Simulation summary

With HSE06, we obtain for Y3Ti4O12 [Pnma] a max abs(m) in Ti atomic spheres of 0.32 μB.

With HSE06, we obtain for V3SeCl7 [Cm] a max abs(m) in V atomic spheres of 1.75 μB.

With HSE06, we obtain for NaCu(IO3)3 [P-1] a max abs(m) in Cu atomic spheres of 0.77 μB.

Calculations on YCu6O8 [Fm-3m] with HSE06 yield a max abs(m) in Cu atomic spheres of 0.70 μB and a max abs(m) in O atomic spheres of 0.18 μB.

With HSE06, we obtain for Li2CuF6 [Pnnm] a max abs(m) in Cu atomic spheres of 0.58 μB and a max abs(m) in F atomic spheres of 0.13 μB.

Calculations on Sr4Mn3O8Cl2 [I4/mmm] with HSE06 yield a max abs(m) in Mn atomic spheres of 3.22 μB.

With HSE06, we obtain for RbCeMgBr6 [P-31c] a max abs(m) in Ce atomic spheres of 0.99 μB.

With HSE06, we obtain for Cs3TlFe2Cl8 [C2] a max abs(m) in Fe atomic spheres of 3.48 μB.

Calculations on Cs2CrBr2Cl2 [Cmce] with HSE06 yield a max abs(m) in Cr atomic spheres of 3.48 μB.

With HSE06, we obtain for Ba2YFe3O8 [P4/mmm] a max abs(m) in Fe atomic spheres of 3.91 μB and a max abs(m) in O atomic spheres of 0.18 μB. Experiment gives it an ordered moment of 3.49 μB (for Fe, 295 K, neutron powder diffraction).

With HSE06, we obtain for Ni4PtSe8 [C2/m] a max abs(m) in Ni atomic spheres of 1.05 μB and a max abs(m) in Se atomic spheres of 0.12 μB.

Calculations on Cu3Mn2O8 [P-1] with HSE06 yield a max abs(m) in Mn atomic spheres of 1.58 μB and a max abs(m) in Cu atomic spheres of 0.74 μB.

Calculations on Na2Ce2Cl7 [Imm2] with HSE06 yield a max abs(m) in Ce atomic spheres of 1.16 μB.

With HSE06, we obtain for Tl2CaMnBr6 [R-3] a max abs(m) in Mn atomic spheres of 4.55 μB.

Calculations on YAg3Ti4O12 [Im-3] with HSE06 yield a max abs(m) in Ag atomic spheres of 0.34 μB.

With HSE06, we obtain for perovskite SrIrO3 [Pnma] a max abs(m) in Ir atomic spheres of 0.50 μB and a max abs(m) in O atomic spheres of 0.11 μB.